| Compound | Space group | System | Method | Remark | Volume [Å³/atom] | experiment |
|---|---|---|---|---|---|---|
| Mn3TeO6 | R-3 | - | r2SCAN+U | - | 12.2 | volume 12.11 Å³/atom (293 K, diffraction) |
| 2H-CuScO2 | P6_3/mmc, No. 194 | - | DFT (PBEsol) | - | 12.6 | volume 12.78 Å³/atom (200 K, diffraction) |
| NbLi2SbO6 | R3, No. 146 | - | r2SCAN meta-GGA | - | 10.4 | - |
| SnCo2Mn | P4/mmm, No. 123 | - | HSE06 hybrid DFT | doubtful | 14.6 | SnCo2Mn (Fm-3m): volume 13.57 Å³/atom (diffraction) |
| ZnScInS4 | Imma | - | r2SCAN meta-GGA | - | 21.1 | - |
| Hg3Cd2SeTe4 | C2, No. 5 | - | PET-MAD-S 1.6 (machine-learned potential) | - | 34.1 | - |
| PdLaGe2 | Cmcm, No. 63 | - | PET-OMat-S (machine-learned potential) | - | 21.5 | - |
| NaNb3O8 (sodium triniobate) | P2_1/c, No. 14 | - | r2SCAN meta-GGA | - | 12.2 | NaNb3O8 (Pmmn): volume 14.05 Å³/atom (diffraction) |
| ZnHg4SSe4 | R3m, No. 160 | - | MACE-MPA-0 (machine-learned potential) | - | 28.7 | - |
| Cd2PbK2Te4 | C2/m, No. 12 | uniaxial strain ε = +1% along [100] | DFT (PBEsol) | - | 34.5 | - |
| PuRbCs2Cl6 | P2_1/c, No. 14 | - | r2SCAN+U | - | 37.9 | - |
| Zn3Au5 | P4/mmm, No. 123 | - | r2SCAN meta-GGA | - | 16.1 | - |
| ZrFePt6 | P4/mmm | - | r2SCAN meta-GGA | - | 15.5 | - |
| CsRbAu2 | Amm2 | - | r2SCAN meta-GGA | - | 38.2 | - |
| TiZrSr2O6 | Pm, No. 6 | - | DFT (PBEsol) | - | 17.2 | - |
| AlNiFeTi | F-43m, No. 216 | - | DFT (PBEsol) | - | 12.1 | - |
| SnHfO4 | Pm, No. 6 | - | HSE06 hybrid DFT | - | 11.6 | - |
| BN (boron nitride) | F-43m, No. 216 | - | HSE06+D3 | - | 5.7 | volume 5.91 Å³/atom (diffraction) |
| Ti2WTa3C6 | P-3m1, No. 164 | uniaxial strain ε = +0.5% along [11-20] | vdW-DF3-opt1 | - | 10.6 | - |
| NbTaSrBa3O9 | P3m1, No. 156 | - | r2SCAN+D3(BJ)-ATM | - | 15.5 | - |
| SnCuBaGe2 | I4mm, No. 107 | - | HSE06 hybrid DFT | - | 23.4 | - |
| SnCoLi2O4 | P2/m, No. 10 | - | DFT (PBEsol) | - | 9.8 | - |
| Ti2CaTe5 | Cmcm, No. 63 | - | r2SCAN meta-GGA | - | 29.0 | - |
| CoZrSc3 | C2/m, No. 12 | - | r2SCAN meta-GGA | - | 20.8 | - |